{"formula": "Pt(110)/monolayer GeS contact", "xc": "r2SCAN+rVV10 with HSE06 band edges", "remark": "the sheet didn't stay whole; this method failed a lab check: a barrier's change between two contacts, against spectra", "n-type barrier height [eV]": 1.00, "p-type barrier height [eV]": 1.40}
{"formula": "Ag", "case": "(110)-plane biaxial strain: +1.5%", "xc": "EAM (force field)", "volume [Å³ per atom]": 17, "measured": "unstrained Ag (Fm-3m): volume 16.87 Å³/atom (diffraction)"}
{"formula": "In3Ru", "sg": "P4_2/mnm", "xc": "LDA", "calculated energy band gap [eV]": 0.2}
{"formula": "Rh2RuAl4", "sg": "R3m", "xc": "PBEsol", "remark": "doubtful: the average over energy may be far from the value at the Fermi level itself, and can even change the other way", "average DOS within approximately ±0.2 eV of the Fermi level [states/eV per atom]": 0.610}
{"formula": "La3AsS6", "sg": "Cmc2_1", "xc": "r2SCAN+rVV10", "electron effective mass m* [m_e]": 2.00}
{"formula": "TaP", "sg": "P6_3/mmc", "xc": "PBEsol", "average DOS within approximately ±0.2 eV of the Fermi level [states/eV per atom]": 0.449, "average v_F [10⁵ m/s]": 5.461, "G_H [GPa]": 36.47, "isotropic Young's modulus in the Voigt–Reuss–Hill (VRH) scheme [GPa]": 101.6, "single-crystal elastic constant C11 [GPa]": 223.1, "single-crystal elastic constant C12 [GPa]": 202.2}
{"formula": "C10H24Br6Ga2P2", "sg": "P-1", "xc": "r2SCAN+rVV10", "effective electron mass at 24° to the [111] direction [m_e]": 0.91, "effective electron mass at 13° to the [1−1−1] direction [m_e]": 1.6, "effective electron mass at 29° to the [01−1] direction [m_e]": 4.6}
{"formula": "ScGaAl2N4", "sg": "Pm", "case": "at 8 GPa", "xc": "PBEsol on HSE06 bands+SOC", "directionally averaged electron mobility at 300 K [cm²/Vs]": 440.8}
{"formula": "Rh5Zn4In", "sg": "P4/mmm", "xc": "r2SCAN", "indium 5p occupation number per atom": 2.1, "band center ε_5p − E_F of occupied In states [eV]": -4.00}
{"formula": "Yb3InC", "sg": "Pm-3m", "xc": "r2SCAN", "remark": "doubtful", "unit-cell edge length a [angstrom]": 4.888}
{"formula": "SmBr3", "sg": "Cmcm", "case": "absolute temperature 300 K", "xc": "r2SCAN+rVV10", "κ_L along a [W/m·K]": 3.3, "b-direction phonon thermal conductivity k_ph [W/m·K]": 0.64, "lattice thermal conductivity κ_l in the c direction [W/m·K]": 2.2}
{"formula": "Ag2InGaPo4", "sg": "I-4", "xc": "HSE06+D3", "calculated energy band gap [eV]": 0.0}
{"formula": "CuInHfSe3", "sg": "Cmcm", "xc": "r2SCAN", "calculated direct gap E_g^dir [eV]": 0.74, "calculated SOC-corrected band gap [eV]": 0.69}
{"formula": "CuCo4 (100) surface", "sg": "I4/m", "case": "8.2 Å slab", "xc": "HSE06", "work function [eV]": 3.9}
{"formula": "RhNb", "sg": "P4/mmm", "case": "titanium substitutional on niobium (TiNb), 1-in-16 replacement", "xc": "PBEsol", "remark": "doubtful", "substitution energy [eV]": -0.5}
{"formula": "GaSrB2S2O4", "sg": "P-1", "xc": "r2SCAN", "volume [Å³ per atom]": 14}